Simulation summary

crystal; space group; system; theory; remark; result; observed
tetragonal dysprosium niobate; -; Dyᵢ; r²SCAN with HSE06 band edges; -; "ZPL energy for hole capture by the +2 charge state 3.36 eV; structural relaxation energy after a defect of charge +2 captures a hole 0.91 eV; mean energy of the phonons coupled to hole capture by a centre of charge +2 65 meV; lower bound on the Huang–Rhys factor S for hole capture in charge state +2 14.0; classical barrier height Eb for nonradiative h⁺ capture at q = +2 1.65 eV; peak photon energy emitted if hole capture by the +2 charge state is radiative 2.45 eV"; -
TaKTeO₆; P3̄1c; -; r²SCAN shifted to the HSE06 gap; -; "lowest photon energy with direct absorption coefficient α_dir ≥ 1 μm⁻¹ 4.81 eV; calculated excess of the optical onset over the energy gap 0.68 eV; lowest photon energy with direct absorption coefficient α_dir ≥ 10 μm⁻¹ 5.36 eV; 589 nm absorption coefficient due to k-conserving transitions 0.00 per μm; ideal solar conversion efficiency of a 0.5 micron thick PV cell without phonon-assisted absorption 0.0 %"; -
Cu₁₃Pt₂; P1̄; (100) surface plane, t_film = 10.6 Å; HSE06 hybrid DFT; -; calculated energy gap 0.00 eV; -
Al₄Au₃La₂Si₂; Cmmm; -; r2SCAN meta-GGA; -; calculated energy gap 0.00 eV; -
Ga₂Zn₂Y; I4/mmm; La_Y, dopant: La, 20%; r²SCAN+rVV10+SOC; doubtful: differences from other cells or methods may come from unequal k-meshes, smearings or other settings; density of states within about 0.4 eV of the Fermi energy 0.253 states/eV per atom; -
Cu2Ga2TeS3; C2; Si on Ga's site; r²SCAN with HSE06 band edges; further charges may be stable; full width at half maximum of the emission band at 300 K for hole capture at charge -1 0.36 eV; -
Sc6P2N; P21/c; -; r2SCAN meta-GGA; -; bulk modulus B 93 GPa; -
NiYAs₂; P4/nmm; -; r2SCAN meta-GGA; -; "volume-specific absorption cross-section σ_abs/V of a small sphere in H₂O (400–700 nm) 19 μm²/μm³; volume-specific absorption cross-section σ_abs/V of a small sphere in H₂O (700–1350 nm) 5.8 μm²/μm³"; -
Na3Ag3CuCl8; C2/m; -; r²SCAN+U; -; ΔHf -1.22 eV per atom; -
Sr2NbN3; C2/c; interstitial N; r²SCAN with HSE06 band edges; further charges may be stable; "(3-/1-) transition level above the valence band 3.19 eV; (3-/1-) transition level below the conduction band 0.17 eV"; -
Sn₄CaSe₅; Immm; free holes; r²SCAN+SOC; The undoped crystal's own electrons and holes change the coefficient by 10 μV/K or more up to 10¹⁸ per cm³ at 300 K, up to 10¹⁹ at 600 K and up to 10¹⁹ at 900 K, and the second set's often at heavier doping and lower temperature too. Those values hang on the gap, and on giving electrons and holes the same relaxation time. r2SCAN usually makes a gap too narrow. HSE06 gives these bands a gap of 0.23 eV; "largest ratio of power factor to scattering time at 300 K with a thermopower of at least 100 μV/K in magnitude 2.7 ×10¹⁰ W/(m K² s); largest ratio of power factor to scattering time at 600 K with a thermopower of at least 100 μV/K in magnitude 17 ×10¹⁰ W/(m K² s)"; -
ZrHf₅C₄N₂; P3m1; C_N⁰ (site 1 of 2), supercell size: 48 atoms, reference: pure elements; rVV10; doubtful: it includes the strain energy of another functional's geometry; E_f 1.83 eV; -
amorphous ZnO-SiO₂-SnO₂ (molar ratio 80:14:6); -; -; r2SCAN meta-GGA; a learned potential made the glass; dielectric constant κ (static) 11.074; -
Sr2Pb; Pnma; holes; r²SCAN+SOC; The undoped crystal's own electrons and holes change the coefficient by 10 μV/K or more up to 10¹⁹ per cm³ at 600 K and up to 10²⁰ at 900 K, and the second set's often at heavier doping and lower temperature too. Those values, of which some even have their sign reversed, hang on the gap, and on giving electrons and holes the same relaxation time. r2SCAN usually makes a gap too narrow. HSE06 gives these bands a gap of 0.12 eV; "(S²σ/τ)_max at T = 300 K 4.4 ×10¹⁰ W/(m K² s); (S²σ/τ)_max at T = 600 K 9.4 ×10¹⁰ W/(m K² s); (S²σ/τ)_max at T = 900 K 12 ×10¹⁰ W/(m K² s)"; -
ZnCo; P4/mmm; -; r2SCAN meta-GGA; -; "electron occupation of the 3d subshell per cobalt atom 7.9; centre of gravity of the occupied Co 3d states with respect to the Fermi energy -2.73 eV; electron occupation of the 3d subshell per zinc atom 10; centre of gravity of the occupied Zn 3d states with respect to the Fermi energy -7.80 eV"; -
Mn₂CaBaO₅; P4/mmm; 600 K; r²SCAN+U; -; "κL 4.3 W/(m·K); kL (no isotope scattering) 4.3 W/(m·K); phonon thermal conductivity for a grain size of 100 nm 3.5 W/(m·K); thermal diffusivity due to phonons 1.4 mm²/s; volumetric heat capacity at constant volume 3.14 MJ/(m³ K); mode-heat-capacity-weighted average anharmonic linewidth as a percentage of frequency 4.3"; -
barium cadmium tantalate; P3̄m1; -; r2SCAN meta-GGA; without LO-TO splitting; highest optical phonon frequency at Γ 829 1/cm; -
arsenopyrite iron arsenic sulfide; -; -; r2SCAN meta-GGA; -; "zz component of the S electric-field-gradient tensor in its principal axis system -5.37 ×10²¹ V/m²; electric field gradient asymmetry η at the sulfur nucleus 0.56; abs(CQ) for S 9.01 MHz; highest pure quadrupole resonance frequency of sulfur 4.73 MHz"; -
Al₄GaPt₃Y₂; P4̄m2; -; r2SCAN meta-GGA; metallic, and in good metals electrons carry most of the heat; "bulk/shear modulus ratio 4.99; speed of sound (longitudinal) 4.32 km s⁻¹; transverse elastic wave velocity vt 1.72 km s⁻¹; Debye-averaged speed of sound 1.95 km s⁻¹; θ_Debye 219 K; minimum phonon thermal conductivity 0.62 W/(m·K)"; -
Ti₅NaSe₈; C2/m; (010) surface plane, Ti5NaSe8-terminated, with Ti5NaSe8 beneath; r2SCAN meta-GGA; -; work function φ 4.42 eV; -
TaLu₃O₇; C222₁; free holes; r²SCAN+SOC; -; "S (600 K, doping 1e+18 cm⁻³) 738 μV K⁻¹; S (600 K, doping 1e+19 cm⁻³) 540 μV K⁻¹; S (600 K, doping 1e+20 cm⁻³) 345 μV K⁻¹; S (600 K, doping 1e+21 cm⁻³) 168 μV K⁻¹"; -
Ni₇Mn₃Ge₂; I4/mmm; -; r2SCAN meta-GGA; -; electronic DOS at the Fermi energy 0.42 per eV per atom; -
Y5Cu4In; P4/mmm; -; r2SCAN meta-GGA; -; "Bader partial charge averaged over Y sites 1.50 e; Bader partial charge averaged over Cu sites -1.53 e; Bader partial charge averaged over In sites -1.35 e"; -
C₈H₈BrClO; P2₁/c; -; r²SCAN+rVV10; -; splitting of the top two valence bands 0.00 eV; -
molybdenum diphosphide; C2/m; -; r2SCAN meta-GGA; -; "electron occupation of the 4d subshell per molybdenum atom 5.5; centre of gravity of the occupied Mo 4d states with respect to the Fermi energy -3.51 eV; electron occupation of the 3p subshell per phosphorus atom 3.3; centre of gravity of the occupied P 3p states with respect to the Fermi energy -4.65 eV"; -
P63/mmc InGaO3(0001) on I-42d SiO2(110); -; -; r²SCAN+rVV10; -; minimum atom–atom distance between film and substrate 1.60 angstrom; -
CuZnSr₂O₄; Amm2; -; PBEsol+D3(BJ); -; "density of states within about 0.4 eV of the Fermi energy 0.444 states/eV per atom; spin polarization near EF -38.25 %; largest on-site spin moment 0.513 μ_B"; -
IrPt2Zn8; Immm; -; r2SCAN meta-GGA; -; "volume-specific absorption cross-section σ_abs/V of a small sphere in H₂O (400–700 nm) 19 μm²/μm³; volume-specific absorption cross-section σ_abs/V of a small sphere in H₂O (700–1350 nm) 4.9 μm²/μm³"; -
Pb₂Ba; P3̄m1; -; vdW-DF2; -; "polycrystalline shear modulus in the Voigt-Reuss-Hill approximation 12.32 GPa; VRH-averaged elastic modulus E 31.79 GPa; elastic modulus C11 47.20 GPa; elastic modulus C12 17.71 GPa; elastic modulus C13 17.54 GPa; elastic modulus C33 31.33 GPa"; -
lanthanum aluminum germanide; P6₃/mmc; -; r2SCAN meta-GGA; -; "λ at the reflectance dip 420 nm; minimum reflectance of the dip 41 %"; -
cadmium titanate; R3c; -; HSE06 hybrid DFT; -; volume 11.3 A^3/atom; CdTiO3 (Pna21): volume = 11.03 Å³/atom (diffraction)
Rh₇Sr₄P₆; Im3̄m; -; r2SCAN meta-GGA; metallic, and in good metals electrons carry most of the heat; "bulk/shear modulus ratio 1.73; speed of sound (longitudinal) 4.95 km s⁻¹; transverse elastic wave velocity vt 2.82 km s⁻¹; Debye-averaged speed of sound 3.14 km s⁻¹; θ_Debye 358 K; minimum phonon thermal conductivity 0.87 W/(m·K)"; -